Computed values

[PBE] α-GeTe (space group R3m): volume = 29 Å³ per atom [experiment: GeTe (Fm-3m): volume 27.27 Å³/atom (diffraction)]
[r2SCAN] GaGeNi (space group F-43m): volume = 15 Å³ per atom